Q: What does DFT-r2SCAN give for MnRh2Ga2Al2 intermetallic [R-3m, rhombohedral]?
A: The density is 7.28 g/cm³, the energy relative to competing phases is 49 meV/atom, the energy of cohesion is 4.55 eV per atom and the density of states at the Fermi level is 0.27 per eV per atom.

Task: estimate the DFT-r2SCAN result for MgAu3 intermetallic [P63/mmc, hexagonal].
Answer: interband ε2 at 3 eV 7.0 and interband ε2 at 5 eV 4.2

Task: estimate the DFT-r2SCAN result for CdIn4P4Se [R3m, rhombohedral] (remark: without LO-TO splitting).
Answer: highest optical phonon frequency at Γ 327 1/cm

Task: estimate the r2SCAN+U shifted to the HSE06 gap result for the neodymium nickel oxide Nd4Ni3O8 [I4/mmm, tetragonal] (remark: 4f levels left out).
Answer: computed excess of the optical onset over the energy gap 0.34 eV

Q: What does r2SCAN+rVV10 give for AuGeTe [P21/c, monoclinic]?
A: The free-carrier plasma energy without interband screening is 3.65 eV, the lowest principal unscreened plasma frequency is 1.71 eV, the lowest plasmon excitation energy is 15.62 eV, the absorptance averaged over the solar spectrum in the opaque limit is 44 %, the daylight transmittance of a 10 nm film is 23 % and the hyperbolic bandwidth is 0.00 eV.

Q: What does r2SCAN+rVV10 give for InTeS(001) [P21/c, monoclinic] (top layer InTeS, then InTeS, from the bulk band edges)?
A: The surface ionisation energy is 5.3 eV.

Task: estimate the r2SCAN+rVV10 result for C9H8MnO6 [P21, monoclinic].
Answer: average spin moment per Mn atom including induced moments 5 μ_B

Task: estimate the DFT-r2SCAN result for the strontium zinc rhodium oxide Sr2ZnRhO6 [R-3, rhombohedral].
Answer: density 5.96 g/cm³

Task: estimate the DFT-r2SCAN result for HfNiGa intermetallic [P-62c, hexagonal].
Answer: mean Hf Bader volume 13.7 Å^3, mean Ni Bader volume 16.0 Å^3 and mean Ga Bader volume 15.8 Å^3

Q: What does DFT-r2SCAN give for Sr2Ag4SbAs3 [P-4m2]?
A: The free-carrier plasma energy without interband screening is 4.20 eV, the lowest principal unscreened plasma frequency is 1.21 eV, the lowest plasmon excitation energy is 12.70 eV, the absorptance averaged over the solar spectrum in the opaque limit is 50 %, the daylight transmittance of a 10 nm film is 41 % and the hyperbolic bandwidth is 0.85 eV.

Q: What does DFT-r2SCAN give for stannite-type CZGeSe (at 2 GPa)?
A: The computed direct band gap is 0.180 eV.
In experiments on Cu2ZnGeSe4 (I-4) at ambient pressure, the band gap is 1.38 eV (powder, diffuse reflectance).

Task: estimate the DFT-r2SCAN result for VPd9Zn2 intermetallic [P4/mmm, tetragonal].
Answer: logarithmic volume derivative of the magnetic moment 2.33 and bulk modulus 175 GPa